Reported measurements

Q: What cell volume V has been measured for ZrFe2 (C36, P63/mmc, 24 atoms per cell)?
A: 351.6 Å³.

Q: What cell volume V has been measured for AgGaTe2 (chalcopyrite, I-42d, Z = 4)?
A: 472.5 Å³.

Q: What cell volume V has been measured for FeI2 (CdI2 type, P-3m1, Z = 1)?
A: 95.41 Å³.

Task: give the experimental result for H7WC3NCl4O2 (P212121, 72 atoms per cell, 100 K, diffraction).
Answer: cell volume V 1018 Å³

Q: What cell volume V has been measured for Ir2Sc (C15, Fd-3m, Z = 8)?
A: 396.6 Å³.

Q: What cell volume V has been measured for Tl (hcp, P63/mmc, 2 atoms per cell, 291 K, X-ray diffraction)?
A: 57.2 Å³.

Q: What cell volume V has been measured for Fe3O4 (Fd-3m, 56 atoms per cell, diffraction)?
A: 591.8 Å³.

Task: give the experimental result for BaC6 (P63/mmc, Z = 2).
Answer: cell volume V 168.5 Å³